First-principles data

Formula; Space group; Case; Method; Remark; Result
Sr2Hf7O16; #148; element: O, site: O4; BSE on r²SCAN; -; "depth of the O K edge's first peak under the conduction band by the Bethe-Salpeter equation 0.4 eV; linear dichroism of the O K edge 0.43 Mb"
TiAl2 on a zinc oxide (10-10) substrate; -; -; DFT (r2SCAN); -; interface energy -0.53 J/m²
CuAgZn3; #62; -; DFT (r2SCAN); -; "interband ε2 (3 eV) 9.2; interband ε2 (5 eV) 3.7"
Sr3InRhO6; R-3c; -; DFT (r2SCAN); -; "bulk over shear modulus 1.87; longitudinal sound speed 5.75 km/s; transverse sound speed 3.21 km/s; mean sound speed 3.57 km/s; Debye temperature 442 K; minimum lattice thermal conductivity 1.2 W/(m K)"
VMn2Ir; Fm-3m; -; DFT (r2SCAN); -; "reflectance (450 nm) 58 %; reflectance (550 nm) 55 %; reflectance (633 nm) 54 %; reflectance (650 nm) 53 %"
CoIrAsO6; P-31c; -; r²SCAN+U; -; "rms displacement at 298 K (O, c) 0.074 Å; rms displacement at 298 K (O, perpendicular to c) 0.071 Å"
KMo14Se4; P4/mmm; -; DFT (r2SCAN); -; "mean surface energy of the equilibrium shape 0.67 J/m²; share of the equilibrium shape on its main form of face 68 %; flatness of the equilibrium shape 4.25; elongation of the equilibrium shape 1; sphericity of the equilibrium shape 0.66; formation energy of a 5 nm particle -0.016 eV per atom"
MgSb2O6; #162; -; a hybrid's calculation of manganese's light (HSE06 ΔSCF on r²SCAN+U's structure, scaled to measurement); -; energy of Mn²⁺'s emission 2.162 eV
In2S3; Cmc21; sheet, 2 layers; HSE06+D3; -; cleavage energy 0.2 J/m2
P3221 SiO2(10-10) on Fm-3m HfO2(110); -; -; r²SCAN+rVV10; -; shortest distance across 1.62 Å
Mg3Co2Ga3; Pnma; -; DFT (r2SCAN); -; "mean Bader basin volume (Mg) 6.8 Å³; mean Bader basin volume (Co) 20.4 Å³; mean Bader basin volume (Ga) 23.9 Å³"
(10-10) SrAu6In4 surface; #174; terminated by Au over Au and In; DFT (r2SCAN); -; work function 4.2 eV
DyAgTe2; #113; -; hybrid DFT (HSE06); -; undoped conductivity over relaxation time (900 K) 0.00088 ×10¹⁸ per Ω m s
fingerite (Cu11V6O26); -; -; r²SCAN+U; -; "share of the positive part of the expansion at 300 K that modes with a negative Grüneisen parameter cancel, by r2SCAN+U 1 %; mean linear thermal expansion at 300 K in the full quasi-harmonic approximation by r2SCAN+U 9.4 10⁻⁶/K; product of Young's modulus and the square of r2SCAN+U's mean linear expansion at 300 K 9.6 J/(m³ K²)"
C13H10Ag3As2NO5; #2; -; r²SCAN+rVV10; -; "electron mass (at 5° from a) 0.92 m_e; electron mass (at 20° from b) 3.5 m_e; electron mass (at 20° from the normal to the ab plane) 4.3 m_e"
crystalline IrNb/alumina gate stack, with 4.5 interfacial O atoms per nm²; -; -; DFT (r2SCAN); "a learned potential made the glass; this method failed its lab check"; effective work function 4.917 eV